[TM] YGa3 in Pm-3m: calculated electronic band gap = 0.00 eV
[DFT-HSE06] FeSi (iron monosilicide) in Pm-3m, no. 221, +3% biaxial strain in the (001) plane: calculated electronic band gap = 0.00 eV [measured: unstrained FeSi (B20 cubic chiral, P213): band gap = 0.06 eV (single crystal, electrical resistivity)]
[DFT-r2SCAN] Tc2LaBa2O6N in I4/mmm, no. 139: calculated electronic band gap = 0.87 eV
[DFT-HSE06] CuLi4H5 in R-3m, no. 166: calculated electronic band gap = 2.00 eV
[HSE03] Al5IrHf2 in C2/m, no. 12, on the lattice of Ti2IrAl5: calculated electronic band gap = 0.00 eV
[DFT-HSE06] Cu2NiS3 in Cc: calculated electronic band gap = 0.00 eV
[DFT-HSE06] Zn3LuN3 in P63/mmc, no. 194: calculated electronic band gap = 1.68 eV
[DFT-HSE06] K2NaCl3 in P-3m1: calculated electronic band gap = 6.43 eV
[DFT-HSE06] BaTl4Se7 in P4212, no. 90: calculated electronic band gap = 1.20 eV
[DFT-HSE06] NiZr2Si2 in C2/m, no. 12: calculated electronic band gap = 0.00 eV
[r2SCAN+U] CoFeRhO4 in P4122: calculated electronic band gap = 1.38 eV
[DFT-HSE06] cubic YNaK2F6: calculated electronic band gap = 8.58 eV
[DFT-HSE06] TiTcN2 in Pmmn: calculated electronic band gap = 0.00 eV
[DFT-r2SCAN] ScB9N in R-3m, no. 166: calculated electronic band gap = 0.00 eV
[DFT-HSE06] RbZn2HP2O8 in P-1, no. 2: calculated electronic band gap = 5.96 eV
[DFT-HSE06] AuCeGeH in P4/nmm, no. 129: calculated electronic band gap = 0.00 eV
[DFT-HSE06] NpCeLi2F8 in I-4, no. 82: calculated electronic band gap = 3.79 eV
[DFT-r2SCAN] SrPdRhO6 in P312: calculated electronic band gap = 0.33 eV
[GW (G₀W₀@r2SCAN)] RbHoSe2 in R-3m (remark: 4f levels left out): calculated electronic band gap = 3.55 eV
[DFT-HSE06] In4B9Se9 in P-1, no. 2: calculated electronic band gap = 1.73 eV
[HISS] C14H10N4Se4 in P-1, at 1 GPa: calculated electronic band gap = 0.00 eV
[MGGAC] Al5As4Sb in I-4, no. 82, -0.8% uniaxial strain along [001]: calculated electronic band gap = 2.15 eV
[HISS] TaMoSSe3 in P-3m1, at 8 GPa: calculated electronic band gap = 0.00 eV
[LDA (VWN)] hexagonal tungsten disilicide, +1% biaxial strain in the (10-10) plane: calculated electronic band gap = 0.00 eV [measured: WSi2 (hexagonal, P6222): band gap = 0.4 eV (film, resistivity vs temperature)]